{"compound": "L21 LuCu2In", "method": "PBEsol", "lowest q = 0 optical phonon frequency ν_opt (minus sign if imaginary) [cm-1]": 119.6, "coefficient of linear expansion at 300 K averaged over the three principal axes [ppm/°C]": 15.49, "Grüneisen constant γ at 300 K": 2.005, "C_P(T = 300 K) [J/(mol K)]": 100.52, "entropy at 298.15 K [J/(mol K)]": 164.16}
{"compound": "ordered Hf0.75Zr0.25N", "space_group": "P4/mmm", "method": "PET-OMAD-S (machine-learned potential)", "lowest q = 0 optical phonon frequency ν_opt (minus sign if imaginary) [cm-1]": 103.4, "coefficient of linear expansion at 300 K averaged over the three principal axes [ppm/°C]": 5.384, "α_⊥c(300 K) [ppm/°C]": 5.811, "linear thermal expansivity along c at 300 K [ppm/°C]": 4.531, "Grüneisen constant γ at 300 K": 1.488, "C_P(T = 300 K) [J/(mol K)]": 39.48}
{"compound": "OsO2", "space_group": "P4_2/mnm", "system": "at 7.5 GPa", "experiment": "OsO2 (P42/mnm) at ambient pressure: standard entropy = 12.4 cal/(mol K) (298 K); OsO2 (tetragonal, P42/mnm) at ambient pressure: heat capacity = 57.09 J/(mol K) (298 K)", "method": "PBEsol", "lowest q = 0 optical phonon frequency ν_opt (minus sign if imaginary) [cm-1]": 153.8, "Grüneisen constant γ at 300 K": 0.430, "C_P(T = 300 K) [J/(mol K)]": 53.43, "entropy at 298.15 K [J/(mol K)]": 51.39}
{"compound": "C15 ScAl2", "space_group": "Fd-3m", "method": "PBEsol", "lowest q = 0 optical phonon frequency ν_opt (minus sign if imaginary) [cm-1]": 159.6, "coefficient of linear expansion at 300 K averaged over the three principal axes [ppm/°C]": 11.63, "Grüneisen constant γ at 300 K": 1.526, "C_P(T = 300 K) [J/(mol K)]": 69.15, "entropy at 298.15 K [J/(mol K)]": 75.54}
{"compound": "CuMgPdSn", "space_group": "F-43m", "method": "PET-OMAD-S (machine-learned potential)", "lowest q = 0 optical phonon frequency ν_opt (minus sign if imaginary) [cm-1]": 88.99, "coefficient of linear expansion at 300 K averaged over the three principal axes [ppm/°C]": 23.34, "Grüneisen constant γ at 300 K": 2.986, "C_P(T = 300 K) [J/(mol K)]": 101.28, "entropy at 298.15 K [J/(mol K)]": 160.08}
{"compound": "L12 TiPd3", "space_group": "Pm-3m", "method": "PBEsol", "lowest q = 0 optical phonon frequency ν_opt (minus sign if imaginary) [cm-1]": 143.8, "coefficient of linear expansion at 300 K averaged over the three principal axes [ppm/°C]": 10.06, "Grüneisen constant γ at 300 K": 2.293, "C_P(T = 300 K) [J/(mol K)]": 97.48, "entropy at 298.15 K [J/(mol K)]": 132.24}
{"compound": "defect chalcopyrite ZnGa2S4", "experiment": "ZnGa2S4 (phase not stated): heat capacity = 164.6 J/(mol K) (300 K, smoothed values)", "method": "PBEsol", "lowest q = 0 optical phonon frequency ν_opt (minus sign if imaginary) [cm-1]": 104.2, "coefficient of linear expansion at 300 K averaged over the three principal axes [ppm/°C]": 7.875, "Grüneisen constant γ at 300 K": 0.631, "C_P(T = 300 K) [J/(mol K)]": 156.59, "entropy at 298.15 K [J/(mol K)]": 198.80}
{"compound": "Pd2Cd3", "space_group": "P-3m1", "method": "PBEsol", "lowest q = 0 optical phonon frequency ν_opt (minus sign if imaginary) [cm-1]": 83.53, "coefficient of linear expansion at 300 K averaged over the three principal axes [ppm/°C]": 13.69, "Grüneisen constant γ at 300 K": 1.981, "C_P(T = 300 K) [J/(mol K)]": 125.45, "entropy at 298.15 K [J/(mol K)]": 215.00}
{"compound": "ScAu2Mg", "space_group": "Fm-3m", "method": "PBEsol", "lowest q = 0 optical phonon frequency ν_opt (minus sign if imaginary) [cm-1]": 65.77, "coefficient of linear expansion at 300 K averaged over the three principal axes [ppm/°C]": 14.60, "Grüneisen constant γ at 300 K": 2.125, "C_P(T = 300 K) [J/(mol K)]": 99.12, "entropy at 298.15 K [J/(mol K)]": 165.68}
{"compound": "naquite (FeSi)", "experiment": "linear thermal expansion coefficient = 13 10⁻⁶/K (298 K), heat capacity = 11.4 cal/(mol K) (298 K), standard entropy = 44.7 J/(mol K) (298.15 K)", "method": "PBEsol", "lowest q = 0 optical phonon frequency ν_opt (minus sign if imaginary) [cm-1]": 212.6, "coefficient of linear expansion at 300 K averaged over the three principal axes [ppm/°C]": 6.907, "Grüneisen constant γ at 300 K": 1.564, "C_P(T = 300 K) [J/(mol K)]": 41.48, "entropy at 298.15 K [J/(mol K)]": 36.76}
{"compound": "K2HgO2", "space_group": "I4/mmm", "method": "PBEsol", "lowest q = 0 optical phonon frequency ν_opt (minus sign if imaginary) [cm-1]": 80.73, "coefficient of linear expansion at 300 K averaged over the three principal axes [ppm/°C]": 27.92, "α_⊥c(300 K) [ppm/°C]": 37.56, "linear thermal expansivity along c at 300 K [ppm/°C]": 8.632, "Grüneisen constant γ at 300 K": 1.425, "C_P(T = 300 K) [J/(mol K)]": 115.80}
{"compound": "LiInSi", "space_group": "F-43m", "method": "PBEsol", "lowest q = 0 optical phonon frequency ν_opt (minus sign if imaginary) [cm-1]": 250.5, "coefficient of linear expansion at 300 K averaged over the three principal axes [ppm/°C]": 14.40, "Grüneisen constant γ at 300 K": 1.258, "C_P(T = 300 K) [J/(mol K)]": 68.52, "entropy at 298.15 K [J/(mol K)]": 85.83}
{"compound": "AlB2-type ScB2", "experiment": "linear thermal expansion coefficient = 7.1 10⁻⁶/K (293 to 873 K, average over directions), linear thermal expansion coefficient = 7.6 10⁻⁶/K (AlB2 type, along c, 293 to 873 K, X-ray diffraction)", "method": "PET-OMAD-S (machine-learned potential)", "lowest q = 0 optical phonon frequency ν_opt (minus sign if imaginary) [cm-1]": 414.0, "coefficient of linear expansion at 300 K averaged over the three principal axes [ppm/°C]": 5.589, "α_⊥c(300 K) [ppm/°C]": 1.683, "linear thermal expansivity along c at 300 K [ppm/°C]": 13.40, "Grüneisen constant γ at 300 K": 1.063, "C_P(T = 300 K) [J/(mol K)]": 49.50}
{"compound": "Ga2Se3", "space_group": "R-3c", "experiment": "Ga2Se3 (cubic, F-43m): standard entropy = 179 J/(mol K); Ga2Se3 (monoclinic, Cc): linear thermal expansion coefficient = 8.9 10⁻⁶/K; Ga2Se3 (phase not stated): heat capacity = 27.786 cal/(mol K) (298 K)", "method": "PET-OMAD-S (machine-learned potential)", "lowest q = 0 optical phonon frequency ν_opt (minus sign if imaginary) [cm-1]": 43.68, "coefficient of linear expansion at 300 K averaged over the three principal axes [ppm/°C]": 13.54, "Grüneisen constant γ at 300 K": 1.563, "C_P(T = 300 K) [J/(mol K)]": 122.10, "entropy at 298.15 K [J/(mol K)]": 194.55}
{"compound": "AuAg", "space_group": "P4/mmm", "experiment": "Au0.5Ag0.5 (alloy, Fm-3m): linear thermal expansion coefficient = 16.4 10⁻⁶/K (273 to 373 K, weighing in water at several temperatures)", "method": "PBEsol", "lowest q = 0 optical phonon frequency ν_opt (minus sign if imaginary) [cm-1]": 101.9, "coefficient of linear expansion at 300 K averaged over the three principal axes [ppm/°C]": 15.01, "C_P(T = 300 K) [J/(mol K)]": 50.88, "entropy at 298.15 K [J/(mol K)]": 87.68}
{"compound": "L12 ZnPt3", "space_group": "Pm-3m", "method": "PBEsol", "lowest q = 0 optical phonon frequency ν_opt (minus sign if imaginary) [cm-1]": 112.0, "coefficient of linear expansion at 300 K averaged over the three principal axes [ppm/°C]": 9.732, "Grüneisen constant γ at 300 K": 2.570, "C_P(T = 300 K) [J/(mol K)]": 100.80, "entropy at 298.15 K [J/(mol K)]": 158.16}